Simulation summary

According to SevenNet-l3i5 (machine-learned potential), trigonal MgZnSe2 (space group P3m1, No. 156) has a bulk modulus of 49 GPa.
According to r²SCAN, elpasolite Cs2KYF6 has a net moment of 0.00 μB/atom.
At the r²SCANh level, orthorhombic RbLuW2O8 (space group Pbcn, No. 60) shows a computed least direct gap of 5.57 eV, a computed band gap with spin-orbit coupling of 5.54 eV, a density of 6.54 g/cm³ and an energy above competing phases of 18 meV/atom.
At the rVV10 level, a sheet of AuHO2 (space group Pmn21) (3 layers) shows a cleavage energy of 0.47 J/m2.
At the r²SCANh level, triclinic LiLu5Ti2O12 (space group P-1, No. 2) shows a density of 8.54 g/cm³.
At the r²SCAN level, tetragonal Ba2HfZrO6 (space group P4/mmm, No. 123) shows an energy of formation of -3.62 eV/atom.
At the GGA-PBE level, tetragonal IrCu (space group P4/mmm, No. 123) (remark: without LO-TO splitting) shows a top optical phonon of 250 cm-1.
At the HSE06+D3 level, orthorhombic PbLu2Se4 (space group Cmcm, No. 63) shows a computed band gap of 1.82 eV.
At the HSE06 level, HgCd2Br6 (space group P-31m) shows a computed least direct gap of 3.40 eV.
At the r²SCAN with independent particles and HSE06's gap, where absorption reaches 1 per μm level, monoclinic AcTeBr (space group P2_1/c, No. 14) (remark: by direct transitions alone, 0.05 eV above the indirect gap) shows a photon energy at which absorption reaches 1 per μm of 2.94 eV.
At the r²SCAN+rVV10, from the optical spectrum level, PdSbTe (space group P213) shows a plasma energy of the free electrons of 3.77 eV.
At the r²SCAN+rVV10 level, Cs3ZnI5 (space group I4/mcm) shows a density of 4.45 g/cm³, an energy above competing phases of -1 meV/atom and a cohesive energy of 2.71 eV/atom.
According to r²SCAN, hexagonal YMg3N3 (space group P6_3/mmc, No. 194) has a density of 3.68 g/cm³, an energy above competing phases of 51 meV/atom and a cohesive energy of 4.54 eV/atom.
At the r²SCAN level, cubic V (space group Im-3m, No. 229) (-0.5% (001) biaxial strain) shows a volume of 13.2 Å³/atom. In experiments on unstrained V (Im-3m), the volume is 13.86 Å³/atom (diffraction).
At the PBE0 level, orthorhombic CsWO2(AsO4) (space group Fddd, No. 70) shows a volume of 16.9 Å³/atom.
According to GGA-PBEsol, tetragonal KCdAs (space group P4/nmm, No. 129) has a shear modulus (Hill average) of 17.30 GPa, a Young's modulus (Hill average) of 43.46 GPa, an elastic constant C11 of 69.56 GPa, an elastic constant C12 of 12.17 GPa and an elastic constant C13 of 16.28 GPa.
At the r²SCAN+U level, rhombohedral Li2Ni3RuO8 (space group R-3, No. 148) shows a largest atomic moment of 1.52 μB, a magnetisation of 0.33 T and a lead of parallel spins over the best other order of -1 meV per magnetic atom.
At the MS2 level, NiAs-type VP(10-10) surface (space group P6_3/mmc, No. 194) (8.1 Å thin film) (remark: doubtful) shows a density of states within about 0.2 eV of the Fermi level of 0.444 states/eV per atom, a spin polarisation near the Fermi level of 37.95 % and a largest spin moment on one atom of 1.296 μB.
At the r²SCAN+U level, monoclinic CuCrO(PO4) (space group C2/c, No. 15) shows a density of 4.47 g/cm³ and an energy above competing phases of 0 meV/atom.
According to r²SCAN, rhombohedral Ba2SbCl (space group R-3m, No. 166) has a net moment of 0.00 μB/atom.
At the r²SCAN, harmonic level, rhombohedral YAgS2 (space group R-3m, No. 166) shows a lowest optical phonon at Γ (negative if imaginary) by r2SCAN of 40 cm⁻¹, a highest phonon at Γ without the LO shift by r2SCAN of 277 cm⁻¹, a lowest phonon among the waves that double the cell (negative if imaginary) by r2SCAN of 20 cm⁻¹, a most imaginary phonon (negative, or 0 if there is none) by r2SCAN of 0 cm⁻¹, a top of the phonon spectrum by r2SCAN of 309 cm⁻¹ and a mean phonon frequency by r2SCAN of 152 cm⁻¹.
According to r²SCAN, AgAl3Te5 (space group P21) has a density of 4.83 g/cm³, an energy above competing phases of 4 meV/atom and a cohesive energy of 3.28 eV/atom.
At the GGA-PBEsol level, trigonal TaMoN (space group P3m1, No. 156) (in the HfMoN lattice) shows a mean distance to the nearest neighbour of 2.152 Å and a mean distance from the Ta site to its 3 nearest neighbours of 2.165 Å.
According to GGA-PBE, trigonal AgAl (space group P-3m1, No. 164) has a computed band gap of 0.00 eV.
At the MACE-MPA-0 (machine-learned potential) level, orthorhombic La2HfZrO7 (space group Imma, No. 74) shows a transverse speed of sound in a polycrystal of 3.508 km/s and an elastic Debye temperature of 477.5 K.
At the GGA-PBEsol level, tetragonal WCSi (space group I4mm, No. 107) shows a resistivity times mean free path, ρλ (in the basal plane) of 10.12 10⁻¹⁶ Ω m² and a resistivity times mean free path, ρλ (along c) of 8.981 10⁻¹⁶ Ω m².
According to GGA-PBEsol, Li3Sr2Cl7 (space group C2/m) has a static permittivity of 17.8.
According to G0W0 from HSE06, CoMnFe4O8 (space group F-43m) (start: HSE06) has a band gap by G0W0 from HSE06 of 2.49 eV, a least direct gap within one spin by G0W0 from HSE06 of 2.61 eV, a splitting of the conduction edge between the spins by G0W0 from HSE06 of 2.08 eV and a splitting of the valence edge between the spins by G0W0 from HSE06 of 0.12 eV.
At the LDA level, orthorhombic In2Ga3N2As3(100) surface (space group Imm2, No. 44) (7.8 Å thin film) (remark: doubtful: it includes the strain energy of another functional's geometry) shows a surface energy of 0.73 J/m2.
At the PBE+U level, MgFe2Cr3O8 (space group R-3m) shows a volume of 10.8 Å³/atom.
At the GGA-PBEsol level, tetragonal MgCdAg2 (space group P4/mmm, No. 123) shows a volume of 17.9 Å³/atom. Measurements on MgCdAg2 (Fm-3m) find a volume of 18.29 Å³/atom (diffraction).
According to r²SCAN, O1-NiO2 (space group P-3m1) has a volume of 10.2 Å³/atom.